{"compound": "CoF₃", "space_group": "No. 15", "method": "r²SCANh", "magnetic moment [μB/atom]": 0.00}
{"compound": "GdPd2Al3", "space_group": "P6/mmm", "method": "DFT-r2SCAN", "remark": "the magnetic order is undecided", "site magnetic moment (max.) [μ_B]": 7.11, "saturation magnetic polarisation Js [T]": 0.00, "absolute spin polarisation at the Fermi level [%]": 0.0, "ferromagnetic stabilization energy relative to the lowest competing magnetic order [meV per magnetic atom]": -4}
{"compound": "La₂AsO₄(N₃)", "space_group": "No. 2", "method": "r²SCAN+rVV10", "enthalpy of formation [eV/atom]": -2.06}
{"compound": "Cu₆GeWS₈", "space_group": "No. 216", "experiment": "Cu6GeWS8 (P63mc): volume 18.98 Å³/atom (diffraction)", "method": "DFT-r2SCAN", "mean atomic volume [Å^3/atom]": 18.9}
{"compound": "ThIr₃P", "space_group": "No. 107", "method": "PBEsol with the coupling to phonons", "Sommerfeld coefficient [mJ/(mol K²)]": 11.50}
{"compound": "V₄NiZnB₄", "space_group": "No. 25", "method": "DFT-r2SCAN", "calculated density [g/cc]": 6.44, "energy relative to competing phases [meV atom⁻¹]": 106, "cohesion energy [eV/atom]": 5.64, "electronic density of states at the Fermi level N(EF) [per eV per atom]": 0.55}
{"compound": "Th₂HgP₂", "space_group": "No. 129", "method": "DFT-r2SCAN", "mean atomic volume [Å^3/atom]": 25.0}
{"compound": "NaCaAs", "space_group": "P-62m", "method": "DD-r²SCANH with spin-orbit coupling", "calculated bandgap [eV]": 2.02}
{"compound": "4H hexagonal perovskite BaGeO₃", "method": "DFT-r2SCAN", "magnetic moment [μB/atom]": 0.00}
{"compound": "Ge₂SSe", "space_group": "No. 11", "system": "ultrathin sheet, 1 monolayer", "method": "rev-vdW-DF2", "remark": "doubtful", "cleavage energy [J m-2]": 0.49}
{"compound": "TiMoSiC", "space_group": "No. 186", "method": "MACE-MPA-0 (machine-learned potential)", "frequency of the lowest Γ-point optical mode (negative values denote imaginary frequencies) [cm^-1]": 78.90}
{"compound": "GeBr₃", "space_group": "No. 12", "method": "HSE06+D3", "enthalpy of formation [eV/atom]": -0.63}
{"compound": "Ba₂Fe₂OSe₂F₂", "space_group": "No. 139", "experiment": "volume 19.08 Å³/atom (293 K, diffraction)", "method": "DFT-r2SCAN", "mean atomic volume [Å^3/atom]": 19.1}
{"compound": "RuRhH6", "space_group": "Imm2", "system": "no spin", "method": "DFT-r2SCAN", "calculated density [g/cc]": 6.54, "electronic density of states at the Fermi level N(EF) [per eV per atom]": 0.425}
{"compound": "MnCu2P2", "space_group": "P-3m1", "method": "DFT-r2SCAN", "root-mean-square band velocity at EF [10⁵ m/s]": 7.25, "majority-spin plasma frequency squared minus minority-spin plasma frequency squared [eV²]": 16.8}
{"compound": "rock-salt CaSe", "space_group": "No. 225", "method": "DFT-PBEsol", "mean atomic volume [Å^3/atom]": 25.2}